DFT results

Ge8S5SeTe2 (P2/m)
functional: MACE-MPA-0 (machine-learned potential)
G$_{H}$: 31.00 GPa
isotropic Young's modulus in the Voigt–Reuss–Hill (VRH) scheme: 77.38 GPa
VRH Poisson's ratio: 0.248
longitudinal sound speed in the polycrystalline material: 4.290 km s⁻¹
speed of sound (shear waves, polycrystal): 2.483 km s⁻¹
Debye temperature from elastic wave velocities: 292.0 K

CaMg6Al (Amm2)
functional: r2SCAN meta-GGA
Fermi-level DOS projected onto Ca 3d orbitals (per eV per Ca atom): 0.86
Fermi-level DOS projected onto Al 3p orbitals (per eV per Al atom): 0.60

Au$_{8}$Al$_{2}$Bi (C2/m)
functional: r2SCAN meta-GGA
400–700 nm absorption cross section per volume of a sphere in water in the small-particle limit: 13 μm²/μm³
700–1350 nm absorption cross section per volume of a sphere in water in the small-particle limit: 2.7 μm²/μm³

Y3Si2O8Cl (Pnma)
functional: r2SCAN meta-GGA
average QTAIM charge of Y: 2.30 e
average QTAIM charge of Si: 3.31 e
average QTAIM charge of O: -1.59 e
average QTAIM charge of Cl: -0.78 e

pyrite PdSe$_{2}$, +2.25% (001) biaxial strain, out-of-plane dimension fixed
functional: PET-OMAD-S (machine-learned potential)
ΔE vs. the undeformed cell: 10.94 meV/atom
avg. in-plane stress (+ = tension): 3.775 GPa

amorphous Ge50Se27Te23
functional: r2SCAN+rVV10
remark: a learned potential made the glass
density ρ: 5.18 g/cm^3

KCePdSe$_{3}$ (P2$_{1}$/m)
functional: r2SCAN+rVV10
formation energy from the elements: -1.4 eV per atom

AgIn$_{5}$Se$_{4}$S$_{4}$ (P-42m), conduction electrons
functional: r2SCAN + SOC
remark: The undoped crystal's own electrons and holes change the coefficient by 10 μV/K or more up to 10¹⁸ per cm³ at 900 K, and the second set's often at heavier doping and lower temperature too. Those values hang on the gap, and on giving electrons and holes the same relaxation time. r2SCAN usually makes a gap too narrow. HSE06 gives these bands a gap of 1.21 eV
Seebeck coefficient S at room temperature and doping concentration 1e+18 cm⁻³: -266 μV/K
Seebeck coefficient S at room temperature and doping concentration 1e+19 cm⁻³: -103 μV/K
Seebeck coefficient S at room temperature and doping concentration 1e+20 cm⁻³: -29 μV/K

TaNb$_{2}$Mo$_{3}$ (Cmmm)
functional: mBEEF
N(E) within ~0.2 eV of E$_{F}$: 0.565 states/eV per atom

barentsite (Na$_{7}$Al(CO$_{3}$)$_{2}$(HCO$_{3}$)$_{2}$F$_{4}$)
functional: r2SCAN meta-GGA
principal component of the electric field gradient at the aluminum site: -0.62 ×10²¹ V/m²
quadrupole asymmetry parameter for aluminum: 0.80
Al quadrupolar coupling constant C$_{Q}$ (absolute value): 2.18 MHz
max. NQR freq. (Al): 0.597 MHz
principal component of the electric field gradient at the hydrogen site: 1.87 ×10²¹ V/m²
quadrupole asymmetry parameter for hydrogen: 0.22

C$_{11}$H$_{8}$Cl$_{2}$N$_{2}$OS (P-1)
functional: r2SCAN+rVV10
energy above the ground-state hull: 299 meV/atom
atomisation energy per atom: 4.99 eV per atom
density ρ: 1.67 g/cm^3

Mg$_{3}$BeN$_{2}$O (P4/mmm)
functional: PBEsol+U
remark: doubtful
hole conductivity effective mass (directional harmonic mean): 1.197 mₑ

InAl$_{3}$As$_{2}$Sb$_{2}$ (R3m), under 3 GPa pressure
functional: r2SCAN meta-GGA
wavenumber of the lowest-lying optical phonon at the Brillouin zone centre (negative if imaginary): 40.53 cm⁻¹

Mn$_{3}$Fe$_{2}$SiC (Cmcm)
functional: r2SCAN meta-GGA
C 2p PDOS per atom integrated over occupied states: 3.6
occupied C 2p band center relative to the Fermi level: -5.13 eV

SiP (R-3m), under 4.5 GPa pressure
functional: optPBE-vdW
remark: without LO-TO splitting
top zone-centre optical mode: 558 cm⁻¹
experiment: SiP (Cmc21) at ambient pressure: highest zone-centre phonon 554 cm⁻¹ (polarised Raman)

AgAlSeS (Cc), substitutional Mg on the Al site (Mg$_{\mathrm{Al}}$)
functional: r2SCAN with HSE06 band edges
acceptor ionization energy (0/-1): 0.19 eV
charge-state transition level (0/-1) under the CBM: 2.49 eV

NbPt$_{8}$Al$_{2}$ (C2/m)
functional: r2SCAN meta-GGA
Al quadrupolar coupling constant C$_{Q}$ (absolute value): 4.00 MHz
max. NQR freq. (Al): 1.06 MHz

Ra(PF$_{6}$)$_{2}$ (P1)
functional: r2SCAN+rVV10
calculated E$_{g}$^dir: 8.27 eV
calculated E$_{g}$^SOC: 8.28 eV

CdZnSi$_{2}$SbP$_{3}$ (P1), under 4 GPa pressure
functional: HSE06 hybrid DFT
cell volume per atom: 21 Å³ per atom

Sc$_{4}$Pt$_{5}$Ag (P4/mmm)
functional: r2SCAN meta-GGA
plasma energy: 5.33 eV
Fermi-surface rms average of v$_{F}$: 7.24 ×10⁵ m/s
resistivity–mean free path product (ρλ): 12.9 ×10⁻¹⁶ Ω m²
lowest Drude plasma frequency: 3.29 eV
largest principal plasma frequency: 6.09 eV
ρλ product along the best axis: 9.91 ×10⁻¹⁶ Ω m²

I-4 ZnAl2Se4(100) on P63mc InN(10-10)
functional: r2SCAN+rVV10
work per unit area to separate the interface into two free surfaces: 0.77 J/m^2
minimum atom–atom distance between film and substrate: 1.87 Å
dipole-induced potential shift at the interface: 1.16 eV

YAgSn3 (Pbcm)
functional: r2SCAN meta-GGA
DOS at the Fermi level: 0.43 per eV per atom

C$_{5}$H$_{13}$Cl$_{3}$N$_{2}$Zn (P2$_{1}$)
functional: DFT-LDA
hole conductivity effective mass (directional harmonic mean): 3.534 mₑ

TaW$_{3}$ (Immm)
functional: r2SCAN meta-GGA
remark: without LO-TO splitting
top zone-centre optical mode: 218 cm⁻¹